Li$_{5}$PO in C2/m, monoclinic | HSE06 | computed least direct gap 2.62 eV
2H β-gallium monoselenide, two-dimensional crystal, 1 layer | PET-OMAD-S+D3(BJ) (machine-learned potential) | cleavage energy 0.48 J/m²
Th$_{2}$Ge in I4/mcm, tetragonal | r²SCAN | density 10.62 g/cm³ | cohesive energy 5.89 eV/atom | states at Fermi level 0.60 per eV per atom
YOBr in R-3m, scheme: MBD-FI, parts: layers | HSE06+MBD-FI (on r2SCAN+rVV10's structures) | exfoliation energy in HSE06+MBD-FI 13.6 meV/Å²
CaLa$_{2}$GeBr$_{4}$ in P$\bar{3}$m1, trigonal | HSE06 | computed least direct gap 0.80 eV
ScCrF$_{5}$ in C2/c, monoclinic | r2SCAN+U | density 3.36 g/cm³ | energy above competing phases 31 meV/atom
NaCl-type calcium monoselenide | PBE | volume 26.7 Å³ per atom
beta-gallia | PBE | density 5.68 g/cm³ | energy above competing phases -342 meV/atom | cohesive energy 4.75 eV/atom; vs observed: density 5.88 g/cm³ (β, X-ray density), cohesive energy 4.94 eV per atom (heats of formation)
α-osmium tetraphosphide | r²SCAN | density 6.72 g/cm³ | cohesive energy 4.78 eV/atom; vs observed: density 6.78 g/cm³ (r (CdP4 type), 298 K, X-ray density)
MgCuO₂ in P4̄m2 | PBEsol | lowest optical phonon at the zone centre (negative if imaginary) 197.7 cm⁻¹
delta-zinc(II) chloride | HSE06 | computed least direct gap 5.48 eV
fluorite-type PtGa2 in Fm-3m, +3.38% shear strain between [110] and [001] | PBE | lowest optical phonon at the zone centre (negative if imaginary) 151.9 cm⁻¹
calcium diazide (Ca(N$_{3}$)$_{2}$) in Fddd, orthorhombic | r²SCAN | density 2.24 g/cm³ | energy above competing phases 76 meV/atom | cohesive energy 4.60 eV/atom; vs observed: density 2.2 g/cm³
Ni$_{3}$In$_{2}$S$_{2}$ shandite | r2SCAN+rVV10 | density 7.06 g/cm³ | energy above competing phases -74 meV/atom | cohesive energy 4.24 eV/atom | states at Fermi level 0.42 per eV per atom
CsKSe in Pnma, orthorhombic | r2SCAN+rVV10 | density 3.70 g/cm³ | energy above competing phases -31 meV/atom | cohesive energy 2.81 eV/atom
PtCuAl$_{3}$ in P3m1, trigonal | r²SCAN | volume 15.4 Å³ per atom
Tl2MoO6 in P-31m | a learned potential, on a structure that the potential relaxed and DFT didn't | volume by a learned potential, on a structure that it relaxed and DFT didn't 12.45 Å³ per atom | formation energy by a learned potential, on a structure that it relaxed and DFT didn't -1.169 eV per atom | energy above rivals by a learned potential, on a structure that it relaxed and DFT didn't 158 meV per atom
Ag$_{3}$Cr$_{2}$F$_{12}$ in P$\bar{3}$1m, trigonal | r2SCAN+U | density 3.02 g/cm³ | energy above competing phases 44 meV/atom
BeSiO$_{3}$ in Ama2, orthorhombic | HSE06 | computed band gap 6.97 eV
TiMnAs$_{2}$ in P$\bar{3}$m1, trigonal | r²SCAN | magnetic moment 1.05 μB per atom
cubic SrF2 in Fm-3m, +0.75% biaxial strain in the (110) plane | PBEsol (remark: doubtful) | hole mass (harmonic mean over directions) 2.125 m_e
rubidium germanium trichloride (RbGeCl$_{3}$) in R3c, rhombohedral | r²SCAN | formation energy -1.49 eV per atom
zinc blende beryllium telluride | RPBE+D3 | electron effective mass 0.29 electron masses
Y2ZnCu in Fm-3m | PBEsol | density 6.073 g/cm³ | mean distance to the nearest neighbour 3.009 Å | lattice constant a 6.949 Å | mean distance from Zn to its 8 nearest neighbours 3.009 Å | mean distance from Cu to its 8 nearest neighbours 3.009 Å
Ta$_{3}$Al$_{5}$ in Pmmm, orthorhombic, -1% biaxial strain in the (001) plane | PBE | volume 16.2 Å³ per atom
NbOF$_{5}$-pillared Ni(pyrazine)2 framework at a strain of +0.5% | r2SCAN-D4 geometry with van der Waals radii | free diameter at the neck 3.12 Å
ReS₂Br₈ in C2/m | r2SCAN+rVV10 | computed band gap 0.10 eV
Ba2Au in R-3m | r²SCAN | density 5.19 g/cm³ | energy above competing phases 7 meV/atom | cohesive energy 3.05 eV/atom | states at Fermi level 1.00 per eV per atom
Cs$_{2}$MnVBr$_{6}$ in Fm$\bar{3}$m, cubic | r2SCAN+U+rVV10 | magnetic moment 0.80 μB per atom
Si$_{3}$Sb$_{4}$ in P31c, trigonal | PBEsol+D3 (remark: doubtful: it includes the strain energy of another functional's geometry) | formation energy 0.33 eV per atom
Tl$_{3}$InCl$_{4}$ in P4mm, tetragonal | r2SCAN+rVV10 | static dielectric constant 46.9
boric oxide (B$_{2}$O$_{3}$) in Cmcm, orthorhombic | r2SCAN+rVV10 | bulk modulus 60 GPa; vs observed: B2O3 (Cmc21): bulk modulus 169.9 GPa (XRD equation of state)